We ran r²SCAN+rVV10 on rhombohedral cesium germanium trichloride (No. 160) and found that its E_above_hull is 0.0 meV atom⁻¹, its atomisation energy per atom is 3.35 eV/atom and its mass density is 3.37 g/cm^3. Measurements on CsGeCl3 (hexagonal) find a density of 3.15 g/cm³ (298 K).

We ran r²SCAN+U on Ca6VO8 (No. 139) and found that its E_above_hull is 28 meV atom⁻¹ and its mass density is 3.36 g/cm^3.

When RaPoO3 (No. 11) is calculated with r²SCAN+rVV10, the E_above_hull is 64 meV atom⁻¹, the atomisation energy per atom is 4.46 eV/atom, the mass density is 8.04 g/cm^3 and the ΔE_f with SOC is -1.815 eV/atom.

When NaLaMgWO6 (No. 12) is calculated with DFT (r2SCAN), the E_above_hull is 0.0 meV atom⁻¹, the atomisation energy per atom is 6.08 eV/atom, the mass density is 6.44 g/cm^3 and the ΔE_f with SOC is -2.904 eV/atom.

When LaMg2TaN4 (No. 31) is calculated with DFT (r2SCAN), the E_above_hull is 15 meV atom⁻¹, the atomisation energy per atom is 5.67 eV/atom, the mass density is 5.87 g/cm^3 and the ΔE_f with SOC is -1.360 eV/atom.

We ran r²SCAN+rVV10 on C13H8BBr9N6Pd (No. 2) and found that its E_above_hull is 415 meV atom⁻¹, its atomisation energy per atom is 4.43 eV/atom and its mass density is 2.94 g/cm^3.

When Cs3AcBi2Te6 (No. 12) is calculated with r²SCAN+rVV10, the E_above_hull is 10 meV atom⁻¹, the atomisation energy per atom is 3.27 eV/atom, the mass density is 5.93 g/cm^3 and the ΔE_f with SOC is -1.032 eV/atom.

When Bi2Ru2O7 (bismuth ruthenate) (No. 227) is calculated with DFT (r2SCAN) (remark: One compound that might be among its lowest competing phases, Bi15Ru16O55 (from the Materials Project, space group Cm, with 172 atoms in its primitive cell), went uncalculated, so the energy above the hull may be too low), the E_above_hull is 8 meV atom⁻¹.

When KPuGeS3 (No. 11) is calculated with r²SCAN+rVV10, the E_above_hull is 85 meV atom⁻¹, the atomisation energy per atom is 4.36 eV/atom, the mass density is 4.59 g/cm^3 and the ΔE_f with SOC is -1.350 eV/atom.

We ran r²SCAN+rVV10 on YBiSe3 (R3m) and found that its E_above_hull is 36 meV atom⁻¹, its atomisation energy per atom is 4.28 eV/atom, its mass density is 6.22 g/cm^3 and its ΔE_f with SOC is -1.228 eV/atom.

When BaPuBr6 (R-3) is calculated with r²SCAN+rVV10, the E_above_hull is 52 meV atom⁻¹, the atomisation energy per atom is 3.75 eV/atom, the mass density is 4.85 g/cm^3 and the ΔE_f with SOC is -1.910 eV/atom.

We ran r²SCAN+rVV10 on As4S5 (P21/m) and found that its E_above_hull is 9 meV atom⁻¹, its atomisation energy per atom is 3.23 eV/atom and its mass density is 3.36 g/cm^3. Measurements on As4S5 (P21/m) find a density of 3.41 g/cm³ (uzonite, from X-ray cell).